{"formula": "cubic Mo₃Ga(111) on trigonal HfS₂(0001)", "xc": "r2SCAN+rVV10", "shortest distance across [Å]": 2.43, "interface dipole [eV]": -1.14}
{"formula": "In₂Hg₃Te₆", "sg": "C2, #5", "xc": "HSE", "calculated least direct gap [eV]": 0.95, "calculated band gap with spin-orbit coupling [eV]": 0.66, "experimental value": "In2Hg3Te6 (defect zincblende, F-43m): band gap = 0.73 eV (single crystal, direct)"}
{"formula": "MnVTi", "sg": "Imma, #74", "xc": "r²SCAN", "states at the Fermi level [per eV per atom]": 0.41}
{"formula": "PbB2Se4", "sg": "I422", "xc": "r2SCAN, averaged at 300 K, over all directions", "mean hole mass [mₑ]": 0.54}
{"formula": "BGSe (BaGa₄Se₇)", "sg": "Pc, #7", "case": "on the r2SCAN+rVV10 structure", "xc": "LC-ωPBE", "calculated band gap [eV]": 7.18, "experimental value": "band gap = 2.73 eV"}
{"formula": "PdCu4", "sg": "P42/m", "xc": "r²SCAN", "elastic constant (C16) [GPa]": -24.1}
{"formula": "ordered P₂Se₀.₅S₀.₅", "sg": "P1̄, #2", "xc": "HSE06+D3(BJ)", "hole mass (harmonic mean over directions) [m_e]": 0.605, "highest zone-centre vibration of the computed cell [cm⁻¹]": 528.1, "energy of mixing from P2Se and P2S in the C2/m structure [meV/atom]": -1.426}
{"formula": "terbium oxide telluride (Tb₂O₂Te)", "sg": "I4/mmm, #139", "xc": "HSE", "undoped Seebeck coefficient (a, 900 K) [μV/K]": 588, "undoped Seebeck coefficient (c, 900 K) [μV/K]": 1073}
{"formula": "PrRbHP₃O₁₀", "sg": "P1̄, #2", "xc": "r²SCAN", "mean Bader charge (Rb) [e]": 0.91, "mean Bader charge (Pr) [e]": 2.39, "mean Bader charge (H) [e]": 0.68, "mean Bader charge (P) [e]": 3.87, "mean Bader charge (O) [e]": -1.56}
{"formula": "Sc₂SiSe", "sg": "R3̄m, #166", "xc": "HSEsol+SOC", "volume [Å³ per atom]": 20.0}
{"formula": "glassy Si₅₃H₃₇O₁₀ (1.941 g/cm3)", "xc": "r2SCAN+rVV10", "remark": "a learned potential made the glass", "Young's modulus [GPa]": 55.895, "mean coordination": 3.675, "mean bond length [Å]": 2.193, "formation energy [eV/atom]": -0.279, "pressure [GPa]": 2.078}
{"formula": "ZrBa₆O₈", "sg": "Fm3̄m, #225", "xc": "r²SCAN", "shear modulus [GPa]": 41.5, "Young's modulus [GPa]": 106, "Poisson ratio": 0.28, "density [g/cm³]": 5.54, "hydrostatic bulk modulus [GPa]": 79.9, "universal anisotropy index": 0.00}